Simulation summary

Within r2SCAN-L, TlLi2 (space group Cmcm) is found to have an average DOS within approximately ±0.4 eV of the Fermi level of 0.296 states/eV per atom.
Experiment gives BaO2 (I4/mmm) a highest zone-centre phonon of 843 cm⁻¹ (powder, Raman). BaO2 (space group Immm) was studied in DFT (r2SCAN) (remark: without LO-TO splitting), where its highest-frequency Γ mode without LO–TO splitting equals 871 1/cm.
Experimentally, Nb3Sn (Pm-3n) has a C44 of 39.6 GPa (300 K). Within RPBE, A15 Nb3Sn (space group Pm-3n) is found to have a single-crystal elastic constant C33 of 203 GPa, a single-crystal elastic constant C44 of 22.8 GPa and a single-crystal elastic constant C66 of 22.8 GPa.
Within DFT (r2SCAN), tetragonal double perovskite TaHoBa2O6 (absolute temperature 300 K) is found to have a median mean free path Λ of thermal energy carriers of 2.3 nm, a median group velocity v_g of the heat carriers of 2.2 km/s and a median phonon lifetime (heat-carrying modes) of 1.1 ps.
Within rev-vdW-DF2, FeKO3 (space group Pm-3m) (cell parameters taken from KOsO3) is found to have an average DOS within approximately ±0.2 eV of the Fermi level of 0.399 states/eV per atom, a spin polarization ratio near the Fermi energy of -54.12 % and a max. atomic spin moment m_s of 2.745 μB.
In2Zn4Ba3 (space group C2/m) was studied in DFT (r2SCAN), where its reflection dip wavelength λ_dip equals 410 nm and its reflectance at the dip equals 42 %.
HgScC2O6 (space group P-1) was studied in r2SCAN + spin-orbit coupling, where its magnitude of the valence-band spin splitting equals 0.00 meV, its valence-band spin-splitting strength α_v equals 0.00 eV Å, its conduction band spin-splitting energy equals 0.00 meV and its spin-splitting parameter α of the conduction band equals 0.00 eV Å.
Within r2SCAN+rVV10, Pa3Sb4 (space group I-43d) is found to have a magnetisation μ_0M of 0.18 T.